Computed values

formula & symmetry & case & method & remark & result & expt. \\
\hline
tetragonal Co₃NiGa₄Ge₄ & I4̄2m & - & DFT-r2SCAN & not the ground state & magnetic moment per atom 0.24 Bohr magnetons per atom & - \\
monoclinic C₁₀H₁₂Co₂N₂O₁₀ & P2₁/c & - & r²SCAN+rVV10 & - & occupation n_2p per N atom 3.2; normalized first moment of the occupied N 2p projected density of states about the VBM -5.47 eV; occupation n_1s per H atom 0.5; normalized first moment of the occupied H 1s projected density of states about the VBM -7.06 eV; occupation n_3d per Co atom 7.2; normalized first moment of the occupied Co 3d projected density of states about the VBM -1.85 eV & - \\
tetragonal B₅H₉ & I4mm & - & r²SCAN+rVV10 & - & ⟨q_Bader⟩(B) 1.08 e; ⟨q_Bader⟩(H) -0.60 e & - \\
triclinic RbLi₂BiBr₃Cl₃ & P1 & -1% (100) biaxial strain & DFT-r2SCAN & - & lowest zone-center optical phonon frequency (negative if imaginary) 37.87 cm⁻¹; average electronic part of the relative permittivity 2.953; isotropically averaged refractive index n(λ → ∞) 1.718 & - \\
chalcopyrite LiAlTe₂ & - & T = 300 K & r²SCAN+rVV10 & - & percentage ratio of third-order to harmonic forces under classical thermal sampling 21; 4ph percentage of the scattering rate of heat-carrying modes 15; tunnelling contribution as a percentage of thermal conductivity 2 & - \\
monoclinic BaCuB₂O₅ & C2 & - & DFT-r2SCAN & - & ⟨q_Bader⟩(Ba) 1.67 e; ⟨q_Bader⟩(Cu) 1.20 e; ⟨q_Bader⟩(B) 2.41 e; ⟨q_Bader⟩(O) -1.54 e & - \\
rhombohedral ordered Mg₀.₂₅Cd₀.₇₅Br₂ & R3̄m & - & r²SCAN+rVV10 & - & occupation n_4d per Cd atom 10; normalized first moment of the occupied Cd 4d projected density of states about the VBM -6.98 eV; occupation n_4p per Br atom 5.6; normalized first moment of the occupied Br 4p projected density of states about the VBM -1.44 eV & - \\
P4/mmm K2PdCl4(111) on Fd-3m Si(100) & - & - & r²SCAN+rVV10 & - & interface separation energy 1.26 J/m^2; shortest nearest-neighbor distance across the interface 2.11 Å; interface dipole (ID) -0.0731 eV & - \\
tetragonal ZrCo₂B₂ & I4/mmm & - & DFT-r2SCAN & - & calculated bandgap 0.00 eV & - \\
tetragonal Co₂ZnAl₃ & P4/mmm & - & DFT-r2SCAN & - & ⟨q_Bader⟩(Co) -2.21 e; ⟨q_Bader⟩(Zn) -0.83 e; ⟨q_Bader⟩(Al) 1.75 e & - \\
Zr3Te2 & I4/mmm & (001) surface & r²SCAN+D4 & - & electron work function 4.17 eV & - \\
36H-SiC & P3m1 & +4.5% uniaxial strain along [0001] & DFT-HSE06 & - & a 3.064 Å; c-axis lattice parameter 94.54 Å; volumetric mass density 3.119 g/cm³; mean nearest-neighbor separation 1.892 Å; minimum first-shell distance around Si 1.891 Å; longest Si bond length in the first coordination shell 1.960 Å & unstrained SiC (4-layer polytype, P63mc): density = 3.21 g/cm³ (ceramic, sintered, mixed 4H/6H, powder with 0.6 wt% O); unstrained SiC (P3m1): a = 3.078, c = 90.65 Å (diffraction) \\
monoclinic Ga₂Se₂S & Cc & - & r²SCAN+SOC & - & intrinsic carrier concentration ni at T = 900 K 2.9e+15 per cm³ & - \\
zincite (ZnO) & - & Nᵢ & r²SCAN with HSE06 band edges & further charges may be stable & zero-phonon line (ZPL) for hole capture at q = 0 1.96 eV; relaxation energy for hole capture in charge state 0 0.86 eV; mean energy of the phonons coupled to hole capture by a centre of charge 0 80 meV; Huang–Rhys factor (lower bound) for hole capture in the 0 charge state 10.7; classical nonradiative hole-trapping barrier (defect charge 0 before capture) 0.36 eV; peak emission energy Eem for hole capture at charge 0 (if radiative) 1.11 eV & - \\
wurtzite GaP & P6₃mc & +1.5% (112̄0) biaxial strain & DFT-r2SCAN & - & energy relative to the unstrained structure 5.503 meV per atom; half-trace of the in-plane stress tensor (compression negative) 2.849 GPa & - \\
KV3O8 & P21/m & - & DFT-r2SCAN & - & second-order elastic constant C44 1.9 GPa; second-order elastic constant C55 14.0 GPa; second-order elastic constant C66 39.5 GPa; second-order elastic constant C15 11.4 GPa; second-order elastic constant C25 10.9 GPa; second-order elastic constant C35 7.2 GPa & - \\